Computed values

DD-r²SCANH run on AlCdCuS3 (Cm) finished: theoretical smallest direct gap = 2.288 eV
DSH run on scandium niobate (C2/m), biaxial ε∥ = +2.4%, (001) plane finished: theoretical smallest direct gap = 6.681 eV; vs measured: unstrained ScNbO4 (monoclinic wolframite-type, P2/c): band gap 4.8 eV (powder, UV-vis diffuse reflectance)
HSE12 run on GaInPSb (Pmm2), biaxial ε∥ = +2%, (100) plane finished: theoretical smallest direct gap = 0.249 eV
r²SCAN+SOC run on NbScS4 (P2/c) finished: theoretical smallest direct gap = 0.785 eV
HSE06 run on NaCl-type tin telluride finished: theoretical smallest direct gap = 0.226 eV; vs measured: band gap 0.18 eV (NaCl type, 300 K)
PBE0 run on cesium silver bismuth chloride double perovskite (Fm-3m), biaxial ε∥ = -1.6%, (001) plane finished: theoretical smallest direct gap = 4.464 eV
HLE17 run on Al2Se2Te (I41md) finished: theoretical smallest direct gap = 3.065 eV
HSE06 run on YScLi2Se4 (P2/m) finished: theoretical smallest direct gap = 2.272 eV
HSE06+D3(BJ) run on ordered HfS1.5Te0.5 (C2/m), +2% uniaxial deformation along [010], cell otherwise fixed finished: theoretical smallest direct gap = 0.913 eV
HSE06+D3(BJ) run on GaIn2TeSe2 (P3m1) finished: theoretical smallest direct gap = 0.811 eV
DD-RSH-CAM run on double perovskite YBa2SbO6 (Fm-3m) finished: theoretical smallest direct gap = 7.037 eV, median energy of the optical transitions = 12.29 eV
rSCAN run on ordered InSe2.5S0.5 (P1), +1% [001] uniaxial strain finished: theoretical smallest direct gap = 0.903 eV
HSE06 run on In4Ca2SrO9 (R32) finished: theoretical smallest direct gap = 3.071 eV
HSE06 run on Al3GaP2As2 (Amm2), -1.6% uniaxial strain along [100] finished: theoretical smallest direct gap = 2.087 eV
vdW-DF-cx run on CsYCdSe3 (Cmcm) finished: theoretical smallest direct gap = 2.094 eV; vs measured: optical gap 2.54 eV (for light along the 11.1 Å axis, at an unstated temperature, by optical absorption, on a single crystal)
HSE06 run on Zn5CdMgSe7 (R3m) finished: theoretical smallest direct gap = 2.099 eV
vdW-DF-cx run on chalcopyrite CuBSe2 finished: theoretical smallest direct gap = 1.704 eV
vdW-DF run on zinc thiogallate (P-3m1), lattice fixed to that of ZnIn2S4 finished: theoretical smallest direct gap = 0.438 eV
HSE06 run on GeN (Pnnm) finished: theoretical smallest direct gap = 2.097 eV
HSE03 run on SnPb3S4 (C2/c), -1.5% uniaxial deformation along [001], cell otherwise fixed finished: theoretical smallest direct gap = 0.225 eV
rVV10 run on SnCdO2 (Imma) finished: theoretical smallest direct gap = 1.031 eV
HSE12s run on Na2TiO3 (C2/c) finished: theoretical smallest direct gap = 5.885 eV
HSE06 run on AlInS3 (R3c) finished: theoretical smallest direct gap = 2.714 eV
r2SCAN run on rhodochrosite (MnCO3) (R-3c) finished: theoretical smallest direct gap = 3.445 eV
DD-r²SCANH run on ordered Ga0.4Al0.6Sb (Imm2) finished: theoretical smallest direct gap = 1.477 eV
PBEsol+D3(BJ) run on NaGaTe2 (P-4m2) finished: theoretical smallest direct gap = 0.486 eV
HSE06+D3(BJ) run on GaInTe3 (P21/m) finished: theoretical smallest direct gap = 0.478 eV
GLLB-SC run on NbTe2Br2 (P-1), +4.5% biaxial strain in (001), no Poisson relaxation finished: theoretical smallest direct gap = 1.094 eV
r²SCAN+rVV10 run on stannite InMn2CuSe4, biaxial ε∥ = -2.25%, (001) plane finished: theoretical smallest direct gap = 1.231 eV
sX-LDA run on TlAcSe2 (R-3m) finished: theoretical smallest direct gap = 2.152 eV
HSE06 run on AlB4P3As2 (R3m), under 6 GPa pressure finished: theoretical smallest direct gap = 2.373 eV
M11 run on Al2ScCNO (R-3m), +3% [11-20] uniaxial strain (remark: doubtful: the k-mesh, or the interpolation on it, may be too coarse) finished: theoretical smallest direct gap = 8.810 eV